Computed values

1. Ti$_3$Pb (space group No. 194): HSE12s computed energy gap 0.00 eV
2. Dy4Ni13C4 (space group Cmmm): r2SCAN shear elastic modulus 70.1 GPa, Young's modulus of elasticity 185 GPa, Poisson's ratio 0.32, mass density 9.17 g/cm^3, bulk modulus of elasticity 174 GPa, universal anisotropy index A^U 0.20
3. InPa(BO3)2 (space group C2/c): r2SCAN shifted to the HSE06 gap zero-frequency electronic refractive index 2.05, high-frequency dielectric constant 4.21, index of refraction n for 589 nm light 2.14, birefringence Δn at long wavelengths 0.126, Δn at 589 nm 0.148, Abbe value 15
4. BaIn$_2$GaSn (space group No. 44): r2SCAN lightness (L*) 81, colour parameter a* 0.00, CIELAB b* -3, CIELAB chroma C* 3
5. Li$_3$YAs$_2$ (space group No. 164), keeping the Li$_3$YP$_2$ lattice: mBEEF computed E$_g$ (direct) 1.464 eV
6. YMgPdAu (space group No. 216): r2SCAN λ$_{dip}$ (reflectance) 420 nm, R at the reflectance dip 27 %
7. MnNi2AuN (space group P4/mmm): r2SCAN+SOC magnetic anisotropy constant K 2.09 MJ/m³, E$_{MCA}$ 0.76 meV per magnetic atom
8. SrRhGe$_2$ (space group No. 63): r2SCAN mass density 6.60 g/cm^3, ΔE vs. competing phases 49 meV per atom, cohesive energy 4.44 eV per atom, DOS at the Fermi level 0.45 per eV per atom
9. Ti$_4$AuPN$_2$ (space group No. 187): r2SCAN nearest-neighbour Ti–N distance 2.08 angstrom, nearest-neighbour Ti–P distance 2.47 angstrom, nearest-neighbour Ti–Au distance 2.84 angstrom
10. FeSi$_4$As$_4$ (space group No. 1), N$_{As}$, 1a position with (x, y, z) = (0.76, 0.66, 0.57): r2SCAN with HSE06 band edges (remark: further charges may be stable) ZPL (h⁺ capture at q = -2) 1.47 eV, E$_{rel}$ (h⁺ capture at q = -2) 0.43 eV, mean phonon energy ħω for hole capture at q = -2 18 meV, lower bound to the Huang-Rhys S factor for hole capture at a centre in charge state -2 23.2, classical barrier ΔE$_b$ for non-radiative hole capture in the -2 charge state 0.63 eV, photoluminescence peak energy for radiative recombination of a valence-band hole with the defect in charge state -2 1.04 eV
11. Nb$_2$NiTe$_2$Se$_4$ (space group No. 12): r2SCAN+rVV10 average volume per atom 24.0 Å^3/atom
12. CdPb4Te5 (space group I4/mmm): HSE06 average volume per atom 33.4 Å^3/atom
13. monolayer MoSSe (S side down) on Pt(110): r2SCAN+rVV10 unrelaxed work of adhesion 1.669 J/m^2, monolayer–substrate separation 2.159 angstrom, WF of the contact 5.408 eV, vacuum level change (sheet-covered minus bare surface) -1.008 eV
14. TiIn$_2$ (space group No. 141): r2SCAN (remark: the magnetic order is undecided) magnetic moment per atom 0.00 μ_B/atom
15. NbN(001) surface (space group No. 109), N-terminated, with Nb beneath, from the bulk band edges: HSE06 E$_{vac}$ − E$_{CBM}$ 4.72 eV
16. D022 NbPd$_3$ (space group No. 139): r2SCAN absolute ratio of negative- to positive-Grüneisen mode contributions to thermal expansion at 300 K, calculated with r²SCAN 0.00 %, r2SCAN full-QHA average linear CTE at 300 K 10.5 10⁻⁶/K, thermal stress coefficient on Si (CTE from r2SCAN) 2.46 MPa/K
17. Ca$_2$CuO$_2$Cl$_2$ (space group No. 139): r2SCAN+U largest magnetic moment from the spin density integrated over an atomic sphere 0.59 μ_B; vs experimental value: ordered moment = 0.25 μB (for Cu, neutron diffraction)
18. AsO2 (space group Pnma), (100) surface, ending in O (out of 3 O) over As, 2 O (out of 3 O) and As: r2SCAN+rVV10 surface energy per unit area 0.50 J/m^2
19. Ta$_5$Co$_4$P$_4$ (space group No. 87): r2SCAN elastic stiffness constant C$_{16}$ 0.4 GPa
20. Cu2BeO3 (space group I-4m2): HSE06 computed direct gap E$_g$^dir 2.93 eV, mass density 5.43 g/cm^3, ΔE vs. competing phases 26 meV per atom
21. ordered CuGa$_{0.5}$Al$_{0.5}$S$_2$ (space group No. 82), mobile electrons: HSE06+SOC S (600 K, doping 1e+18 cm⁻³) -398 uV/K, S (600 K, doping 1e+19 cm⁻³) -209 uV/K, S (600 K, doping 1e+20 cm⁻³) -73 uV/K
22. a-Al$_{42.86}$O$_{42.86}$N$_{14.29}$, Ni$_{Al}$, arithmetic mean over sites: HSE06 (remark: this method missed its lab check in oxides; a learned potential made the glass; only 2 of 6 sites gave a value) unrelaxed charge transition level from E$_{VBM}$, +1 → 0 in the +1 geometry 1.49 eV, vertical defect level below E$_c$, charge state +1 to 0 3.08 eV, unrelaxed charge transition level from E$_{VBM}$, -1 → -2 in the -1 geometry 5.02 eV, vertical defect level below E$_c$, charge state -1 to -2 -0.59 eV
23. Rh$_6$FeIr (space group No. 164): r2SCAN DOS within ~0.4 eV of E$_F$ 1.114 states/eV per atom, spin polarization near the Fermi level 12.84 %, largest single-site spin moment (m$_{max}$) 3.440 μ_B
24. ThRu$_2$P$_2$ (space group No. 62): r2SCAN avg. Bader charge (Th) 1.84 e, avg. Bader charge (Ru) -0.31 e, avg. Bader charge (P) -0.61 e
25. Cd$_2$P$_2$O$_7$ (space group No. 2): r2SCAN κ$_L$ along a at 300 K (BTE, r2SCAN) 2.17 W/(m·K), κ$_{ph}$(300 K) parallel to b from the Peierls–Boltzmann equation at the r²SCAN level 1.51 W/(m·K), lattice thermal conductivity along the c axis at 300 K (BTE, r2SCAN) 1.64 W/(m·K), phonon MFP at 50% of cumulative κ$_L$ at 300 K from the Boltzmann transport equation with r2SCAN 10.0 nm, isotope-pure κ$_{ph}$ at T = 300 K, averaged over directions (BTE, r2SCAN) 1.77 W/(m·K), 4-phonon to total scattering rate ratio for heat-carrying modes (phonon BTE, r2SCAN, 300 K) 15.0 %
26. BiNiUO6 (space group P-3): r2SCAN+U shifted to the HSE06 gap real part of the refractive index at 589 nm with the electric field perpendicular to c 2.93, index of refraction along c at a wavelength of 589 nm 2.10
27. Cs$_2$NaBi (space group No. 63): r2SCAN+rVV10 avg. Bader charge (Cs) 0.65 e, avg. Bader charge (Na) 0.68 e, avg. Bader charge (Bi) -1.97 e
28. RaMn$_2$As$_2$ (space group No. 139): r2SCAN+rVV10 magnetic moment per atom 0.00 μ_B/atom
29. ordered Ge$_{0.3125}$Si$_{0.6875}$ (space group No. 1), N$_{Ge}$, 1a position with (x, y, z) = (0.0, 0.87, 0.37): r2SCAN with HSE06 band edges ZPL (h⁺ capture at q = -1) 0.68 eV, E$_{rel}$ (h⁺ capture at q = -1) 0.26 eV, mean phonon energy ħω for hole capture at q = -1 27 meV, lower bound to the Huang-Rhys S factor for hole capture at a centre in charge state -1 9.7, classical barrier ΔE$_b$ for non-radiative hole capture in the -1 charge state 0.16 eV, photoluminescence peak energy for radiative recombination of a valence-band hole with the defect in charge state -1 0.41 eV
30. C$_5$H$_9$NO$_5$Rh (space group No. 2): r2SCAN+rVV10 C 2p orbital occupancy per atom 2.5, mean energy of the filled carbon 2p states measured from the valence band edge -6.87 eV, O 2p orbital occupancy per atom 4.7, mean energy of the filled oxygen 2p states measured from the valence band edge -5.45 eV
31. Ag$_5$Al$_4$ (space group No. 2): r2SCAN (remark: metallic, and in good metals electrons carry most of the heat) B/G 2.36, longitudinal speed of sound 4.78 km/s, transverse speed of sound 2.49 km/s, average acoustic velocity 2.79 km/s, T$_D$ 326 K, minimum lattice thermal conductivity 0.84 W/(m·K)
32. MgZr2In2 (space group P4/mbm): r2SCAN closest In–In contact distance 2.77 angstrom, nearest-neighbour Zr–In distance 2.90 angstrom, nearest-neighbour Mg–In distance 2.93 angstrom